Calculated properties

monoclinic Sr2Ti4O9F2 (C2/m) was studied in hybrid DFT (HSE06), where its computed band gap equals 4.2 eV. triclinic La3Mg6Sb7O28 (P-1) was studied in DFT (r2SCAN), where its computed band gap equals 2.1 eV. Within hybrid DFT (HSE06), trigonal CsLiTiCl6 (P312) is found to have a computed band gap of 3.7 eV. rhombohedral Ca3Zn3Bi2SbH3 (R3) was studied in hybrid DFT (HSE06), where its computed band gap equals 1.3 eV. Within B1WC, orthorhombic CuAlS2 (Pmn21) is found to have a computed band gap of 1.4 eV. In the lab, CuAlS2 (I-42d) shows a band gap of 3.5 eV (optical absorption and thermoreflectance). Within hybrid DFT (HSE06), monoclinic Co3(PO4)2·H2O (P21/c) is found to have a computed band gap of 4.5 eV. rhombohedral GaAl4AsSb4 (R3m) (+3% biaxial strain in the (0001) plane) was studied in AM05 (remark: doubtful: so small a gap may close between the k-points), where its computed band gap equals 0.0 eV. Within GW (G0W0@r2SCAN), cubic SnTe3O8 (Ia-3) (start: r²SCAN) is found to have a computed band gap of 5.5 eV. Within HISS+SOC, rhombohedral Bi4TeSeS (R3m) (1 + 1 superlattice) is found to have a computed band gap of 0.0 eV. AuAlS2 (P63/mmc) was studied in GW (G0W0@LDA), where its computed band gap equals 2.5 eV. Within hybrid DFT (HSE06), rhombohedral Ba2SnI6 (R-3m) is found to have a computed band gap of 2.2 eV. Within hybrid DFT (HSE06), triclinic C13H8CuN4O6 (P-1) is found to have a computed band gap of 2.1 eV. cubic ZrPdAuIn (F-43m) (+2% biaxial strain in the (111) plane) was studied in hybrid DFT (HSE06), where its computed band gap equals 0.0 eV. tetragonal Ba3SiO5 (I4/mcm) was studied in G0W0 with spin-orbit coupling, where its computed band gap equals 5.7 eV. Within hybrid DFT (HSE06), monoclinic Ba4Ga2TiTeO12 (C2/m) is found to have a computed band gap of 2.7 eV. triclinic C16H24CaN6O10S4 (P-1) was studied in hybrid DFT (HSE06), where its computed band gap equals 3.6 eV. Within hybrid DFT (HSE06), monoclinic CuSn2As3 (Cc) is found to have a computed band gap of 0.0 eV. Within hybrid DFT (HSE06), orthorhombic Ba2MnInS5 (Cmc21) is found to have a computed band gap of 0.9 eV. orthorhombic V3C4 (Immm) was studied in hybrid DFT (HSE06), where its computed band gap equals 0.0 eV. Within DFT-PBEsol, the (100) surface of MgNb2S4 (Pnnm) (5.7 Å film) is found to have a computed band gap of 0.4 eV. tetragonal PbSe2 (I4/mcm) (+1.5% uniaxial strain along [100], other dimensions held) was studied in DFT-PBEsol, where its computed band gap equals 0.0 eV. Within hybrid DFT (HSE06), rhombohedral AgAsSe2 (R-3m) is found to have a computed band gap of 0.4 eV. In experiments on AgAsSe2 (rocksalt (B1), Fm-3m), the band gap is 0.9 eV. tetragonal SrCaTe2 (P4/mmm) was studied in BLYP, where its computed band gap equals 2.1 eV. Within HISS, Na2HgSiS4 (I-42m) (-4.5% uniaxial strain along [110], other dimensions held) is found to have a computed band gap of 3.0 eV. Within hybrid DFT (HSE06), triclinic KAg2MnBr8 (P-1) is found to have a computed band gap of 0.1 eV. Within DFT (r2SCAN), tetragonal ScPdIn5 (P4/mmm) is found to have a computed band gap of 0.0 eV. Within hybrid DFT (HSE06), monoclinic RbAg(SeO4)2 (C2/m) is found to have a computed band gap of 2.1 eV. rutile MgF2 (on the r2SCAN structure) was studied in DD-RSH-CAM, where its computed band gap equals 14.2 eV. In experiments on it, the band gap is 12.2 eV. monoclinic Li2In2SiS6 (Cc) was studied in vdW-DF2, where its computed band gap equals 1.7 eV. In experiments on it, the band gap is 3.61 eV (powder). orthorhombic In2WO6 (P212121) was studied in DFT (r2SCAN), where its computed band gap equals 3.2 eV. Within hybrid DFT (HSE06), Ni5Pt4 (I4/mmm) is found to have a computed band gap of 0.0 eV. Within HSEsol, monoclinic SnPbYI7 (Cm) is found to have a computed band gap of 2.6 eV.